Computed values

La₄Ga₂O₉ cuspidine by DD-r2SCANH with spin-orbit coupling -> theoretical band gap 6.43 eV
rock salt SrSe in Fm3̄m by DFT (LDA) -> longitudinal speed of sound in a polycrystal 4.381 km/s, transverse speed of sound in a polycrystal 2.561 km/s, elastic Debye temperature 275.7 K
Mo₅Cr intermetallic in Cmmm by r2SCAN with spin–orbit coupling -> magnetic anisotropy constant 0.057 MJ/m³, magnetic anisotropy energy 0.032 meV per magnetic atom
Sc₆PTe₃S₂ in C2/m by DFT (r2SCAN) -> formation energy -1.67 eV/atom
CaNiO(AsO₄) in P2₁2₁2₁ by r2SCAN+U -> magnetisation 0.12 T
yttrium molybdenum boride YMoB₄ in Pbam, mobile electrons by r2SCAN with spin–orbit coupling (remark: The undoped crystal's own electrons and holes change the coefficient by 10 μV/K or more up to 10¹⁸ per cm³ at 300 K, up to 10¹⁹ at 600 K and up to 10²⁰ at 900 K, and the second set's often at heavier doping and lower temperature too. Those values hang on the gap, and on giving electrons and holes the same relaxation time. r2SCAN usually makes a gap too narrow. HSE06 gives these bands a gap of 0.54 eV) -> highest power factor over relaxation time (300 K) 28 ×10¹⁰ W/(m K² s), highest power factor over relaxation time (600 K) 62 ×10¹⁰ W/(m K² s), highest power factor over relaxation time (900 K) 81 ×10¹⁰ W/(m K² s)
CBrN in R3m by HSE06+D3 -> theoretical smallest direct gap 6.975 eV, hole mass (harmonic mean over directions) 1.832 m_e
Y4SbTeSe2 in P2/m by r2SCAN+rVV10 -> electrons per atom (filled shells, Y 4d) 2.2, electrons per atom (filled shells, Sb 5s) 1.5, band centre from the Fermi level (filled shells, Sb 5s) -10.02 eV, electrons per atom (filled shells, Sb 5p) 3.9, band centre from the Fermi level (filled shells, Sb 5p) -3.01 eV, electrons per atom (filled shells, Te 5s) 1.6
mercury bromide HgBr₂ in Cmc2₁ by r2SCAN with spin–orbit coupling -> valence spin splitting 0.00 meV, conduction spin splitting 0.00 meV
plutonium zirconium hydride PuZrH₄ in P4/mmm by DFT (r2SCAN) -> sizes of spin moments (with spin-orbit coupling, Pu) 4.18 μB
Cs3B3O4(OH)4·2H2O in Cmc21 by r2SCAN shifted to the HSE06 gap -> refractive index at 589 nm (along a) 1.60, refractive index at 589 nm (along b) 1.60, refractive index at 589 nm (along c) 1.57
SrCu3 in R-3m by DFT (r2SCAN) -> elastic constant (C11) 141 GPa, elastic constant (C12) 57.4 GPa, elastic constant (C13) 20.1 GPa, elastic constant (C33) 100 GPa, elastic constant (C44) 14.4 GPa, elastic constant (C14) 6.8 GPa
strontium iron oxide Sr₂Fe₃O₅ in Cmmm by r2SCAN+rVV10 -> volume 13.5 Å³/atom
CuHgSeCl in Pbam by DFT (r2SCAN) -> electron density of states mass 0.35 m_e, effective density of conduction states at 300 K 5.2e+18 per cm³, distance to the next conduction band 0.23 eV, hole mass 0.81 m_e, hole density of states mass 1.6 m_e, effective density of valence states at 300 K 5.2e+19 per cm³
Ti₈Ru₃Ag intermetallic in P4/mmm by hybrid DFT (HSE06) -> bulk modulus 157 GPa
mitrofanovite Pt₃Te₄, isolated Sn solute atom by r2SCAN+rVV10 (remark: it replaces Te) -> heat of solution at saturation 0.69 eV, change of volume -0.5 Å³ per solute atom
rubidium scandium selenide Rb₂ScSe₃ in Cmcm by r2SCAN+rVV10 -> interband ε2 (0.5 eV) 0.00, interband ε2 (0.75 eV) 0.00, interband ε2 (1 eV) 0.04, interband ε2 (1.25 eV) 0.30, interband ε2 (1.5 eV) 0.35, interband ε2 (2 eV) 0.39
SrCa₂TeO₆ in R3̄ by DFT (r2SCAN) -> mean Bader basin volume (Sr) 16.6 Å³, mean Bader basin volume (Ca) 12.8 Å³, mean Bader basin volume (Te) 8.4 Å³, mean Bader basin volume (O) 15.4 Å³
MgScGaHfO₆ in R3, no spin by DFT (r2SCAN) -> volume 11.0 Å³/atom
Mg₃Rh₂Pd intermetallic in P4/mmm by DFT (r2SCAN) -> mean Bader charge (Mg) 1.58 e, mean Bader charge (Rh) -1.67 e, mean Bader charge (Pd) -1.41 e
silver copper selenide AgCuSe₂ in P4₂/ncm by DFT (r2SCAN) -> formation energy -0.04 eV/atom
hexagonal Nb₂AlC(0001) deposited on trigonal Ge₂Sb₂Te₅(0001) by r2SCAN+rVV10 with HSE06 band edges (remark: this method failed a lab check: a barrier's change between two metals on one substrate) -> electron barrier -0.06 eV, hole barrier 0.40 eV
SrTiSb in I4/mmm, -0.5% biaxial strain in the (110) plane by OFR2 -> theoretical band gap 0.00 eV
nickel gallium silicide Ni₂GaSi in P2₁ by DFT (r2SCAN) -> bulk modulus 184 GPa
AlB2-type CaGa₂ by DFT (r2SCAN) -> formation energy -0.58 eV/atom [measured: CaGa2 (P63/mmc): formation enthalpy = -116 kJ/mol (at 298 K, by liquid-gallium solution calorimetry)]
Ac₃Pa₂N₅S₂ in I4/mmm by DFT (r2SCAN) -> field gradient Vzz (Pa) 37.2 ×10²¹ V/m², field gradient's asymmetry (Pa) 0.00, field gradient Vzz (S) -1.48 ×10²¹ V/m², field gradient's asymmetry (S) 0.00, quadrupole coupling size (S) 2.48 MHz, highest NQR line (S) 1.24 MHz
barium zirconium titanium oxide Ba₄Zr₃TiO₁₂ in I4mm by DFT (r2SCAN) (remark: has imaginary modes) -> electronic permittivity 4.77, refractive index 2.18, birefringence 0.011, reflectance below the gap 0.138, electronic polarisability 38.1 Å³ per formula unit, highest polar longitudinal frequency 792 cm-1
K3PtH5 in P4/mbm by DFT (r2SCAN) -> distance to the next valence band 0.15 eV
KBSiS4 in I-4 by SevenNet-l3i5 (machine-learned potential) -> elastic constant C44 0.70 GPa, Poisson's ratio (Hill average) 0.426
CoTi(PO₄)₂ in P1 by r2SCAN+U shifted to the HSE06 gap -> theoretical onset above band gap 0.21 eV, onset of direct absorption at 10 per μm 4.18 eV, direct absorption at 589 nm 0.00 per μm, efficiency of an ideal solar cell 0.5 μm thick by direct absorption 7.1 %
amorphous ZrO2, Br on O's site by hybrid DFT (HSE06) (remark: this method missed its lab check; a learned potential made the glass; only 2 of 6 sites gave a value) -> standard deviation over sites of the vertical level above valence band (charge -1 to 0) 0.78 eV
C₃₀H₁₄CuF₈O₄ in P1̄ by hybrid DFT (HSE06) -> sizes of the largest moments within atomic spheres (Cu) 0.73 μB